PBEsol gives CrB-type YSi (+1.6% [100] uniaxial strain) (remark: without LO-TO splitting) a highest optical phonon frequency at Γ of 351 1/cm. r2SCAN+rVV10 gives K2CeBiS4 (P2/m) a nearest-neighbour bond length d(Bi–S) of 2.84 Å, a nearest-neighbour bond length d(Ce–S) of 2.86 Å and a nearest-neighbour bond length d(K–S) of 3.18 Å. r2SCAN gives LaIrCuGe2 (I-4m2) a principal EFG component Vzz at the La site of -3.91 ×10²¹ V/m², an EFG asymmetry parameter η at the La site of 0.00, a La quadrupolar coupling constant CQ (absolute value) of 19.5 MHz, a highest ν_NQR(La) of 4.17 MHz, a principal EFG component Vzz at the Cu site of 2.83 ×10²¹ V/m² and an EFG asymmetry parameter η at the Cu site of 0.00. r2SCAN gives V6NiGe (Pm-3) a G-modulus of 97 GPa and a Young modulus of 251 GPa. r2SCAN predicts that the (110) face of Nb4Co4Si7 (I4/mmm) (a half layer of Si termination above Si and, on the other side, a half layer of Si termination above 2 Si and Nb) has a surface energy averaged over both terminations of 2.41 J/m^2 and an average tensile surface stress (τ11 + τ22)/2 of 2.0 N/m. r2SCAN+rVV10 predicts that C8H2N10O9 (Fdd2) has an electron band mass of 5.80 m₀. r2SCAN gives bct Fe3B (T = 300 K) a percentage ratio of third-order to harmonic forces under classical thermal sampling of 14, a Γ_4ph as a percentage of Γ_total for heat-carrying phonons of 4 and a percent of lattice heat conduction due to interband phonon tunneling of 3. r2SCAN+U predicts that CoO2 (C2/m) has a volume of 8.9 Å^3/atom. As measured, CoO2 (Cm) has a volume of 10.12 Å³/atom (diffraction). r2SCAN+rVV10 predicts that C13H14F2N6O2 (P-1) has a convex hull distance ΔE_hull of 290 meV per atom, a cohesive energy of 4.81 eV per atom and a volumetric mass density of 1.56 g/cc. r2SCAN gives Y3ZrAg2 (P4/mmm) a volume of 25.2 Å^3/atom. r2SCAN+rVV10 predicts that La4YSb5 (I4/m) has an optical reflectivity R at 450 nm of 38 %, an optical reflectivity R at 550 nm of 37 %, an optical reflectivity R at 633 nm of 36 % and an optical reflectivity R at 650 nm of 36 %. r2SCAN+U+rVV10 predicts that Cr3O8 (C2/m) has a net magnetization of 0.00 Bohr magnetons per atom. r2SCAN gives LaNi2SnAs (P4/nmm) a N(EF) including spin-orbit coupling of 0.70 per eV per atom. LDA gives L12 AgCu3 (Pm-3m) (in the PdCu3 lattice) a density of electronic states g(E) within roughly 0.2 eV on either side of the Fermi level of 0.310 states/eV per atom. r2SCAN gives the (11-20) surface of CuPt-ordered Ga2AsP (R3m) (ending in Ga2AsP over Ga2AsP, from the bulk band edges) a conduction band minimum below the vacuum level of 3.74 eV. r2SCAN predicts that Al3BC (P63/mmc) has a ratio of bulk modulus to shear modulus of 1.08, a longitudinal elastic wave velocity (vl) of 10.9 km s⁻¹, a transverse wave speed cT of 7.04 km s⁻¹, an average acoustic velocity of 7.73 km s⁻¹, a θD of 1003 K and a theoretical minimum κL of 2.6 W/(m K). r2SCAN gives VWFe2 (P4/mmm) an interband ε2 at 3 eV of 21 and an interband ε2 at 5 eV of 11. r2SCAN+rVV10 predicts that Rb5AgP2 (P63/mmc) has a density of states effective mass for electrons of 0.27 m₀, a conduction band effective density of states Nc at 300 K of 3.6e+18 cm^-3, an energy distance from the lowest conduction band to the next of 0.70 eV, an effective mass of a hole (m*h) of 2.2 m₀, a valence-band density-of-states effective mass of 4.2 m₀ and an effective density of states for holes at T = 300 K of 2.2e+20 cm^-3. r2SCAN gives MgSnN2 (I-42d) a largest linear electro-optic coefficient of 0.49 pm/V, a (n³r)_max of 6.31 pm/V and a max. EO figure of merit n³r/εr (εr parallel to the field) of 0.62 pm/V. r2SCAN+rVV10 predicts that the (1110) surface of Hg2Cd2ZnSe5 (I-4m2) (ending in Hg2Cd2ZnSe5 over Hg2Cd2ZnSe5) has a mean tensile surface stress (τ11 + τ22)/2 of 0.3 N/m. r2SCAN gives a neutral O monovacancy (5-fold site) in Ca6VO8 (I4/mmm) (30-atom supercell) a spin polarization near the Fermi level of 99.65 %, a net spin magnetic moment per cell of 4.001 Bohr magnetons and a highest spin moment of any atom of 1.603 Bohr magnetons. r2SCAN gives Ba2PtAg (P21/m) a C44 of 18.0 GPa, a C55 of 14.0 GPa, a C66 of 19.3 GPa, a C15 of -0.8 GPa, a C25 of -1.3 GPa and a C35 of -1.5 GPa. r2SCAN+rVV10 gives LiNd2RuO6 (P21/c) a formation enthalpy of -2.74 eV per atom. r2SCAN gives Ba2NbN3 (C2/c) an a-axis lattice thermal conductivity at 300 K (r2SCAN, phonon BTE) of 2.23 W/(m K), a lattice thermal conductivity along the b axis at 300 K (BTE, r2SCAN) of 1.66 W/(m K), a lattice thermal conductivity along the c axis at 300 K (BTE, r2SCAN) of 1.73 W/(m K), a r2SCAN BTE mean free path Λ50 at 50% thermal conductivity accumulation at 300 K of 22.7 nm, an average lattice thermal conductivity κL at 300 K without isotope scattering (Boltzmann transport equation, r2SCAN) of 1.88 W/(m K) and a four-phonon contribution to the total scattering rate of heat-carrying phonons at 300 K (BTE, r2SCAN) of 8.6 %.